Simulation summary

ZnSm$_2$BaO$_5$ (Pnma, no. 62) / r²SCAN / electron DOS effective mass: 1.2 m_0 / N$_c$ at 300 K: 3.2e+19 cm⁻³ / energy distance from the lowest conduction band to the next: 0.00 eV / effective mass of holes: 1.0 m_0 / valence band DOS mass: 1.7 m_0 / effective valence band density of states (300 K): 5.6e+19 cm⁻³
InLiSe$_2$ (R$\bar{3}$m, no. 166) / r²SCAN / hole eff. mass (ab plane): 0.54 m_0 / m$_h$* along c: 1.4 m_0
Rh$_3$NiLa$_4$ (Pmm2, no. 25) / r²SCAN / enthalpy of formation: -0.66 eV atom⁻¹
sinoite (Si$_2$ON$_2$), Ru$_{\mathrm{Si}}$ center / HSE06 / zero-phonon energy for hole capture at a centre of charge -1: 3.53 eV / Franck-Condon shift d$_{FC}$ for capture of a hole by a center of charge -1: 1.16 eV / avg. phonon energy (h⁺ capture at q = -1): 80 meV / lower limit of the Huang-Rhys parameter for hole capture at q = -1: 14.5 / classical activation energy for non-radiative capture of a hole by the defect with charge -1: 1.22 eV / vertical emission energy for radiative hole capture by the -1 state: 2.37 eV
Ag4Au4Ge (I4/mmm) / r²SCAN / frequency of the lowest Γ-point optical mode (negative values denote imaginary frequencies): 51.31 1/cm
Rh$_4$ScY$_2$Ge$_3$ (P$\bar{4}$m2, no. 115) / r²SCAN / density of states at the Fermi level: 0.50 per eV per atom
Sn$_2$LaCsO$_6$ (P4/mmm, no. 123), -0.5% [001] uniaxial strain / PBEsol / calculated min. direct gap: 1.440 eV
Ti2O3 (C2/m) / r²SCAN / enthalpy of formation: -3.14 eV atom⁻¹ [experimental value: Ti2O3 (R-3c): formation enthalpy -1521 kJ/mol (298 K, Kubaschewski thermochemical tables)]
BaBi2Nb2O9 (Cmc21), at 300 K / r²SCAN / isochoric volumetric heat capacity: 2.32 MJ/(m³ K) / force from third-order IFCs as % of that from second-order IFCs at classical thermal displacements: 15
AuPd$_2$La (Pmma, no. 51) / r²SCAN / width of the hyperbolic frequency range: 0.00 eV / absorptive part ε$_2$ of the interband dielectric function averaged from 800 to 2500 nm: 36
Mn2ZnC (R-3m) / PET-OMat-S (machine-learned potential) (remark: without LO-TO splitting) / highest Γ-point phonon frequency: 640 1/cm
Mn$_2$Pr$_2$O$_3$Se$_2$ (I4/mmm, no. 139) / r²SCAN / 1D u$_{rms}$(Pr) at 0 K: 0.034 angstrom / 1D u$_{rms}$(Mn) at 0 K: 0.054 angstrom / 1D u$_{rms}$(O) at 0 K: 0.060 angstrom / 1D u$_{rms}$(Se) at 0 K: 0.044 angstrom
MoWSe$_3$S (P3m1, no. 156), T = 300 K / r2SCAN+rVV10 / lattice thermal conductivity (κ$_l$) along [100]: 68 W m-1 K-1 / b-direction phonon thermal conductivity k$_{ph}$: 68 W m-1 K-1 / c-axis phonon thermal conductivity k$_{ph}$: 1.3 W m-1 K-1
HfNpBa$_2$O$_6$ (C2/m, no. 12) / r2SCAN+U / occupation n_5d per Hf atom: 1.7 / occupied Hf 5d band center relative to the valence band maximum: -4.04 eV / occupation n_2p per O atom: 5.0 / occupied O 2p band center relative to the valence band maximum: -3.08 eV
Co$_4$FeHf$_5$ (P4/mmm, no. 123) / r2SCAN with spin–orbit coupling / Fe orbital moment for magnetization along the a axis: 0.024 μB
CrCs$_3$F$_6$ (C2/m, no. 12) / r2SCAN+U / convex hull distance ΔE$_{hull}$: 0.0 meV per atom / crystal density: 4.50 g/cm^3
PbZrO4 (P2/c), temperature: 300 / r²SCAN / phonon thermal conductivity along the c axis at 300 K from r2SCAN Boltzmann transport calculations: 10.27 W m-1 K-1 / increase in κ$_L$ from natural abundance to isotopically pure at 300 K in r2SCAN: 0.44 %
GaCu$_2$Ca$_2$ (Immm, no. 71) / r²SCAN / atomic volume: 20.5 Å^3/atom
Cu$_3$SF$_2$ (Imm2, no. 44) / r²SCAN / unscreened Drude plasma frequency ħω_p: 2.92 eV / unscreened plasma energy (minimum over polarisation directions): 0.80 eV / position of the lowest plasmon resonance: 2.21 eV / interband threshold energy E$_{ib}$: 0.67 eV / transparency bandwidth above the plasmon resonance: 0.00 eV / solar absorptance α$_s$ (opaque): 65 %
Pb$_3$RhNi (Pnma, no. 62) / PBEsol / enthalpy of formation: 0.04 eV atom⁻¹
Ba2SrLa3Ca6 (I4mm), +3% biaxial strain in the (110) plane / HSE06 / D(E) averaged from about 0.4 eV below to about 0.4 eV above E$_F$: 1.176 states/eV per atom / elastic strain energy: 5.730 meV per atom / ⟨σ$_∥$⟩ (tension positive): 0.683 GPa
EuBr$_3$·6H$_2$O (P2/c, no. 13) / r2SCAN+rVV10 / magnetic moment on the europium atom: 6.02 μB
AgScSi (P2$_1$/m, no. 11) / HSE06 / calculated electronic band gap: 0.00 eV
PtBaTeO$_6$ (P312, no. 149), hole carriers / HSE06 with spin–orbit coupling (remark: The holes are so heavy that they may hop rather than move in bands, which the calculation assumes) / thermopower S with 1e+18 carriers/cm³ at 600 K: 789 μV/K / thermopower S with 1e+19 carriers/cm³ at 600 K: 591 μV/K / thermopower S with 1e+20 carriers/cm³ at 600 K: 393 μV/K / thermopower S with 1e+21 carriers/cm³ at 600 K: 203 μV/K